{"compound": "Sn4Sr", "space_group": "Cmcm, no. 63", "system": "pH: 7", "method": "a Pourbaix diagram (r2SCAN, with tabulated energies of ions and oxides)", "aqueous decomposition free energy ΔG_pbx at 1.23 V and pH 7 [eV atom⁻¹]": 5.55, "fraction of non-O, non-H atoms dissolved or released as gas at pH 7 and 1.23 V [%]": 20, "V(O-containing solid products)/V(parent) at pH 7, E = 1.23 V": 1.0}
{"compound": "SnZn2Au2", "space_group": "I4/mmm, no. 139", "system": "pH: 7", "method": "a Pourbaix diagram (r2SCAN, with tabulated energies of ions and oxides)", "aqueous decomposition free energy ΔG_pbx at 1.23 V and pH 7 [eV atom⁻¹]": 2.35, "fraction of non-O, non-H atoms dissolved or released as gas at pH 7 and 1.23 V [%]": 40, "V(O-containing solid products)/V(parent) at pH 7, E = 1.23 V": 0.4}
{"compound": "Zn2Cu3Ca", "space_group": "Cmmm, no. 65", "system": "pH: 7", "method": "a Pourbaix diagram (r2SCAN, with tabulated energies of ions and oxides)", "aqueous decomposition free energy ΔG_pbx at 1.23 V and pH 7 [eV atom⁻¹]": 2.93, "fraction of non-O, non-H atoms dissolved or released as gas at pH 7 and 1.23 V [%]": 50, "V(O-containing solid products)/V(parent) at pH 7, E = 1.23 V": 0.7}
{"compound": "cubic Laves phase Pd2Sr", "system": "pH: 7", "method": "a Pourbaix diagram (r2SCAN, with tabulated energies of ions and oxides)", "aqueous decomposition free energy ΔG_pbx at 1.23 V and pH 7 [eV atom⁻¹]": 2.57, "fraction of non-O, non-H atoms dissolved or released as gas at pH 7 and 1.23 V [%]": 33, "V(O-containing solid products)/V(parent) at pH 7, E = 1.23 V": 0.8}
{"compound": "3C-SiC", "system": "pH: 7", "method": "a Pourbaix diagram (r2SCAN, with tabulated energies of ions and oxides)", "aqueous decomposition free energy ΔG_pbx at 1.23 V and pH 7 [eV atom⁻¹]": 6.40, "fraction of non-O, non-H atoms dissolved or released as gas at pH 7 and 1.23 V [%]": 100, "V(O-containing solid products)/V(parent) at pH 7, E = 1.23 V": 0.0}